DFT results

With PBEsol, we obtain for Zr3AlN (Cmcm, #63) a direction-averaged CLTE (PBEsol, full QHA, T = 300 K) of 6.8 ppm/K and a magnitude ratio of negative to positive mode contributions to the CTE at 300 K (PBEsol) of 0.0 %.
With r²SCAN, we obtain for Nb2MoSn (P42/mmc, #131) a solar-weighted absorptance of a planar surface of 39 %, a quasi-static Q_LSPR (−ε_1/ε_2) at 633 nm of 0.00, a R(633 nm) of 56 %, a daylight transmittance at a film thickness of 10 nm of 16 %, a variation of reflectance R with polarisation at 633 nm of 1 points and an average interband ε_2 from 800 to 2500 nm of 52.5.
With PBE, we obtain for a (11-20)-oriented TiWC surface (P3m1, #156) (6.0 Å film) a WF of 3.67 eV.
Calculations on ordered CdS0.4Se0.2Te0.4 (I-4m2, #119) (-1.2% uniaxial strain along [001]) with PBE yield a strain-induced change in total energy of 0.330 meV per atom and a uniaxial stress (tension positive) of -0.301 GPa.
Calculations on Ba2LaAl2NbO9 (P-3m1, #164) with r²SCAN yield an average sound velocity v_m of 4.50 km s⁻¹, a maximum sound velocity over all directions of 7.73 km s⁻¹, a lowest elastic wave velocity along any direction of 3.32 km s⁻¹, a Z_ac (polycrystalline) of 45.8 MRayl and a Cahill–Watson–Pohl κ_L,min at T = 300 K of 1.29 W/mK.
With revPBE, we obtain for CaNi2 (Fd-3m) (on the lattice of CaPd2) an electronic DOS in a window of about ±0.2 eV centered on the Fermi energy of 1.080 states/eV per atom, a spin polarisation near the Fermi level of -32.34 % and a largest on-site spin moment of 0.279 Bohr magnetons.
With PBE, from the optical spectrum, we obtain for CaLuPd (P-62m, #189) (wavelength: 633, thickness: 10) a conduction-electron plasma energy of 2.60 eV.
Calculations on L12 NbIr3 with PW91 (remark: doubtful: it includes the strain energy of another functional's geometry) yield an enthalpy of formation of -0.63 eV atom⁻¹.
With r2SCAN+rVV10, we obtain for KNaTeO3 (R3c, #161) an enthalpy of formation of -1.62 eV atom⁻¹.
With r²SCAN, we obtain for C14 zirconium dialuminide an enthalpy of formation of -0.61 eV atom⁻¹. When ZrAl2 (P63/mmc) is measured, the formation enthalpy is -162 kJ/mol (Knudsen effusion).
With r²SCAN, we obtain for Sm2Hf2O7 (Fd-3m) an enthalpy of formation of -3.83 eV atom⁻¹.
With PBEsol, we obtain for antifluorite Li2S (Fm-3m) a lowest zone-center optical phonon frequency (negative if imaginary) of 338.0 cm⁻¹, a lattice thermal conductivity (κ_xx + κ_yy + κ_zz)/3 at 300 K of 13.44 W/mK and an isotropic average of the lattice thermal conductivity tensor at 300 K in the absence of isotopic disorder of 14.01 W/mK.
With PBEsol, we obtain for Ta3HfC4 (P4/mmm, #123) (on the lattice of Ta3TiC4) an electronic DOS in a window of about ±0.2 eV centered on the Fermi energy of 0.296 states/eV per atom.
With HSE06, we obtain for K4AuBO3 (P-6m2, #187) a calculated band gap of 1.98 eV.
Calculations on hexagonal HoGaO3 (P63cm, #185) with r²SCAN yield a calculated density of 7.75 g/cm3 and an energy relative to the most stable decomposition products of 29 meV per atom.
With derived from r2SCAN and from Eliashberg theory (on PBEsol's linear response), we obtain for HfTiZn (I4mm, #107) a thermodynamic critical field μ₀H_c(T = 0 K) of 29 mT.
With HSE06, we obtain for calcium nitride chloride (R-3m, #166) an enthalpy of formation of -1.62 eV atom⁻¹.
With r2SCAN+rVV10, we obtain for Cs3BiSb6 (R3c, #161) a calculated density of 4.82 g/cm3, an energy relative to the most stable decomposition products of 42 meV per atom and a cohesive energy (E_coh) of 2.53 eV atom⁻¹.
Calculations on cubic rubidium tribromoplumbate with GW (G0W0 from PBE) yield a calculated minimum direct band gap of 2.645 eV.
Calculations on B3 beryllium telluride (+2.4% biaxial strain in the (110) plane) with PBEsol yield a volume of 22.9 Å^3/atom.
Calculations on arsenopyrite-type OsAsS with TASK yield a calculated band gap of 1.34 eV. Measurements on OsAsS (P21/c) find a band gap of 1.3 eV.
Calculations on Mg2Pt3Al (P4/mmm, #123) with r²SCAN yield a calculated density of 12.09 g/cm3, a cohesive energy (E_coh) of 5.00 eV atom⁻¹ and a DOS at E_F of 0.27 per eV per atom.
Calculations on niobium-doped WS2 with a dopant concentration of 10^18 cm⁻³, grown at 900 °C and anion share 0.95 with r2SCAN yield a log₁₀ of the hole density in cm⁻³ of 17.55, an acceptor ionisation energy of 0.110 eV, a log10 of the solid solubility limit in atoms/cm³ of 20.65 and a supersaturation of the dopant of -1.22 eV.
Calculations on V4Cr2C3H3 (C2/m, #12) with r²SCAN yield a calculated density of 5.88 g/cm3, an energy relative to the most stable decomposition products of 104 meV per atom, a cohesive energy (E_coh) of 4.94 eV atom⁻¹ and a DOS at E_F of 0.38 per eV per atom.
Calculations on Sc2PI3 (P4/mmm, #123) with MACE-MPA-0 (machine-learned potential) yield a Voigt–Reuss–Hill shear modulus of 24.68 GPa, a Young's modulus E in the Hill approximation of 61.35 GPa, an elastic stiffness constant C11 of 77.76 GPa, an elastic stiffness constant C12 of 24.72 GPa, an elastic stiffness constant C13 of 7.84 GPa and an elastic stiffness constant C33 of 124.8 GPa.
With r²SCAN, we obtain for hcp lanthanum metal (remark: doubtful) an average electron speed at the Fermi level of 3.058 10⁵ m/s.
Calculations on LaAu3Al2 (P6/mmm) with PBE yield a total magnetic moment per atom of 0.00 μB per atom.
Calculations on KCuHfTe3 (Cmcm, #63) with r2SCAN+rVV10 yield a calculated density of 6.43 g/cm3, an energy relative to the most stable decomposition products of 5 meV per atom and a cohesive energy (E_coh) of 4.11 eV atom⁻¹.
Calculations on NaBa2RuH5 (I4mm, #107) with r²SCAN yield a total magnetic moment per atom of 0.00 μB per atom.
Calculations on bromine(III) fluoride (P212121, #19) with r²SCAN yield an electronic contribution to the dielectric constant of 2.87.
Calculations on indium sesquiselenide (R3m, #160) with r2SCAN+rVV10 yield a calculated density of 5.68 g/cm3, an energy relative to the most stable decomposition products of -27 meV per atom and a cohesive energy (E_coh) of 3.36 eV atom⁻¹. Experimentally, In2Se3 (hexagonal) has a density of 5.8 g/cm³ (298 K). Experimentally, In2Se3 (phase not stated) has a cohesive energy of 3.05 eV per atom (heats of formation).
With PBEsol, we obtain for c-boron nitride (at 2 GPa) a calculated minimum direct band gap of 8.824 eV. Experiment gives BN (hexagonal (h-BN), P63/mmc) a smallest direct gap of 6.45 eV (film, doped, 300 K, photocurrent excitation spectroscopy).